Calculated properties

compound	symmetry	system	method	result	measured
C₆H₁₃ClN₂	No. 36	at a pressure of 2 GPa	rVV10	volume 7 Å³ per atom	C6H13ClN2 (Cmc21) at ambient pressure: volume 8.63 Å³/atom (295 K, diffraction)
CsAlO₂ (cesium aluminate)	No. 227	-	r2SCAN	energy of formation -2.8 eV per atom	-
Ca3Cu2In3	C2/m	-	r2SCAN	plasma frequency 4.65 eV; rms Fermi velocity 6.42 ×10⁵ m/s; resistivity times mean free path 15.6 ×10⁻¹⁶ Ω m²; lowest plasma frequency 3.68 eV; highest plasma frequency 5.34 eV; resistivity times mean free path along best axis 11.8 ×10⁻¹⁶ Ω m²	-
Cd₆S₂Se₃Te	No. 6	uniaxial strain ∥ [001]: -1.6%	r2SCAN	longest distance from Te to its first shell of neighbours 2.792 Å; mean transverse strain 0.503 %	-